Computed values

Crystal; Symmetry; System; Theory; Remark; Result; measured
MnC6O6N2H6S2F6; P-1; -; r2SCAN+U+rVV10; -; "density-of-states mass of conduction electrons 5.2 mₑ; effective density of states for electrons at room temperature 3e+20 per cm³; spacing of the two lowest conduction bands in the spin channel of the CBM 0.02 eV; energy offset to the CBM of the other spin channel 0.50 eV; hole effective mass mp* 5.6 mₑ; hole density-of-states effective mass 7.8 mₑ"; -
SrBiO5As; P-1, #2; -; DFT-r2SCAN; -; "effective mass mn* for electrons 23° away from [101] 0.59 mₑ; effective mass mn* for electrons 6° away from [11−1] 0.72 mₑ; effective mass mn* for electrons 18° away from [1−1−1] 1.5 mₑ"; -
CoMn2O4; P1; -; r2SCAN+U shifted to the HSE06 gap; -; "theoretical optical absorption onset relative to Eg 0.05 eV; photon energy at which the direct absorption coefficient reaches 10 μm⁻¹ 3.26 eV; absorption coefficient at 589 nm from direct transitions 1.9 per μm; theoretical maximum power conversion efficiency of a 0.5 μm thick solar cell from direct absorption 18.4 %"; -
ZnAg2SiTe4; I-4, #82; Si_Zn, Δμ at the growth limit of lowest defect ΔHf; r2SCAN+rVV10 with HSE06 band edges; further charges may be stable; "ΔEf(q = +2) with the Fermi energy at the VBM 0.35 eV; ΔEf(q = +1) with the Fermi energy at the VBM 1.04 eV; ΔEf(q = 0) with the Fermi energy at the VBM 1.43 eV; ΔEf(q = -1) with the Fermi energy at the VBM 2.98 eV; ΔEf(q = -2) with the Fermi energy at the VBM 4.48 eV"; -
Li9SrCd3; C2/m; -; DFT-r2SCAN; -; "ωp 4.15 eV; Fermi velocity vF (rms) 6.23 ×10⁵ m/s; product of resistivity and mean free path 19.3 ×10⁻¹⁶ Ω m²; minimum plasma frequency 3.70 eV; largest intraband plasma frequency 4.84 eV; electrical resistivity times electron mean free path (ρ·λ) for transport along the best axis 15.8 ×10⁻¹⁶ Ω m²"; -
SnPb2O4; I4/mmm, #139; at 3 gigapascals; HSE06+BSE; -; "reflectance at 589 nm 22.96 %; index of refraction n for 589 nm light 2.840"; SnPb2O4 (lead-tin yellow type I, P42/mbc) at ambient pressure: refractive index = 2.29 (at 589 nm)
CuCo2Nb; Fm-3m, #225; (001) in-plane biaxial strain of -0.75%; DFT-r2SCAN; -; "density 9.370 g/cc; mean NN distance 2.509 Å; shortest bond length from Nb to its first coordination sphere 2.509 Å; distance from niobium to the furthest atom in its first coordination sphere 2.509 Å; out-of-plane strain normal to (001) 1.309 %"; -
K2MnBr4; P21/m; -; r2SCAN+U+rVV10; -; average spin moment per Mn atom including induced moments 5 μ_B; -
Fe2YO4; P-1, #2; -; r2SCAN + SOC; -; "anisotropy constant K 1.60 MJ/m³; magnetocrystalline anisotropy (MCA) 0.44 meV per magnetic atom"; -
AlPS4; P222, #16; -; r2SCAN+rVV10; -; theoretical E_gap 2.86 eV; -
delafossite CuAlO2; R-3m; -2% uniaxial strain along [0001]; mTASK; doubtful; harmonic average of the effective mass of holes over crystal directions 2.807 mₑ; unstrained CuAlO2 (delafossite 3R, R-3m): hole mass = 0.6 m_e (single crystal, in the basal plane, 300 K, ARPES)
C15H15Hf; P63/m; -; r2SCAN+rVV10 shifted to the HSE06 gap; -; "theoretical optical absorption onset relative to Eg 1.19 eV; photon energy at which the direct absorption coefficient reaches 10 μm⁻¹ 4.44 eV; absorption coefficient at 589 nm from direct transitions 0.00 per μm; theoretical maximum power conversion efficiency of a 0.5 μm thick solar cell from direct absorption 1.2 %"; -
beta-Si3N4; P63/m; Si on N's site next to interstitial O; DFT-HSE06; "Si_N–O_i(+1) can rearrange into a lower defect; the host may rearrange around Si_N–O_i(+1); Si_N–O_i can rearrange into a lower defect"; binding energy Eb (energy cost of separating the pair) for Si_N^{•} + O_i^{×} → (Si_N–O_i)^{•} 2.87 eV; -
Ba4YFe3O12; P-1; -; r2SCAN+U shifted to the HSE06 gap; -; "theoretical optical absorption onset relative to Eg 0.02 eV; photon energy at which the direct absorption coefficient reaches 10 μm⁻¹ 2.54 eV; absorption coefficient at 589 nm from direct transitions 2.5 per μm; theoretical maximum power conversion efficiency of a 0.5 μm thick solar cell from direct absorption 26.0 %"; -
Zr2CO; P4/mmm, #123; -; HISS+SOC; -; volume per atom 12.3 A^3/atom; -
Cs3ZnNO3I4; Pnma, #62; -; r2SCAN+rVV10; -; "electron effective mass along a 11 mₑ; electron effective mass me* along the c direction 18 mₑ; electron effective mass along [010] 29 mₑ"; -
Al6PdIr5; Cmmm, #65; -; DFT-r2SCAN; -; "Fermi-level DOS projected onto Ir 5d orbitals (per eV per Ir atom) 0.36; Fermi-level DOS projected onto Pd 4d orbitals (per eV per Pd atom) 0.39; Fermi-level DOS projected onto Al 3p orbitals (per eV per Al atom) 0.14"; -
Ru2La2I; P63/mmc, #194; -; r2SCAN+rVV10; -; average interband contribution to Im(ε) in the 800–2500 nm range 18; -
Sc8CP3Te3; R-3m, #166; -; DFT-r2SCAN; -; "interband contribution to ε2 at 0.5 eV 15; interband contribution to ε2 at 0.75 eV 5.0; interband contribution to ε2 at 1 eV 8.4; interband contribution to ε2 at 1.25 eV 6.9; interband contribution to ε2 at 1.5 eV 4.7; interband contribution to ε2 at 2 eV 6.1"; -
Nb3MnSe6 (0001); P6322, #182; terminated by a half-occupied layer of Mn, with 3 Se beneath; DFT-r2SCAN; -; magnetic moment within the atomic spheres of the uppermost Mn atoms 4.08 μ_B; -
BaMg3Ag; P63/mmc; -; DFT-r2SCAN; -; "reflectivity at 450 nm 57 %; reflectivity at 550 nm 59 %; reflectivity at 633 nm 60 %; reflectivity at 650 nm 60 %"; -
In2Au3; P-3m1, #164; (10-10) in-plane biaxial strain of -0.8%; DFT-r2SCAN; -; "cell parameter along the c axis 5.692 Å; density 12.85 g/cc; mean NN distance 2.789 Å; shortest bond length from Au to its first coordination sphere 2.769 Å; distance from gold to the furthest atom in its first coordination sphere 2.926 Å; out-of-plane strain normal to (10-10) 1.582 %"; unstrained In2Au3 (P-3m1): a = 4.537, c = 5.659 Å (X-ray diffraction)
Cs3RbK2Bi2; P3m1; at 300 K; r2SCAN+rVV10; -; "median phonon mean free path for heat conduction 10 nm; median group speed of heat-conducting phonon modes 1.1 km/s; median τ of heat-carrying phonons 8.4 ps"; -
VIr/c-BN (110) interface; -; -; r2SCAN with HSE06 band edges; this method failed its lab check; "n-SBH 3.04 eV; p-SBH 2.74 eV"; -
AgYBaTeSe2; Cmcm, #63; positive charge carriers (holes); r2SCAN + SOC; -; "Seebeck coefficient (1e+18 cm⁻³ doping, 300 K) 436 uV/K; Seebeck coefficient (1e+19 cm⁻³ doping, 300 K) 246 uV/K; Seebeck coefficient (1e+20 cm⁻³ doping, 300 K) 99 uV/K; Seebeck coefficient (1e+21 cm⁻³ doping, 300 K) 27 uV/K"; -
Co2CsP2; I4/mmm, #139; -0.8% axial strain in the [001] direction; PBEsol+DMFT; -; "highest long-lived on-site d-electron moment in the paramagnetic (PM) phase 0.117 μ_B; maximum equal-time d-shell moment 1.396 μ_B; quasiparticle mass renormalisation 1.247"; -
KZrVF7; Pnna; -; DFT-HSE06; -; largest unsigned sphere-projected magnetic moment among vanadium sites 2.29 μ_B; -
Ca4CuGa; I422; -; DFT-r2SCAN; -; ρλ figure of merit along the worst transport axis 20.4 ×10⁻¹⁶ Ω m²; -
TiRh2Ge; I4/mmm, #139; -; DFT-r2SCAN; -; "Re εr at 633 nm wavelength 18; imaginary permittivity ε″ at 633 nm 24"; -
LaHfSbO6; P-31c; -; DFT-r2SCAN; -; bulk modulus B 139 GPa; -
Ta2BaO6; P-31m, #162; (11-20) in-plane biaxial strain of -3%; TASK; -; theoretical minimum direct energy gap 5.577 eV; unstrained Ta2BaO6 (tetragonal, P4/mbm): band gap = 3.8 eV
Ca2Pd5InGe2; P4/mbm; -; DFT-r2SCAN; -; density of electronic states at εF 0.38 per eV per atom; -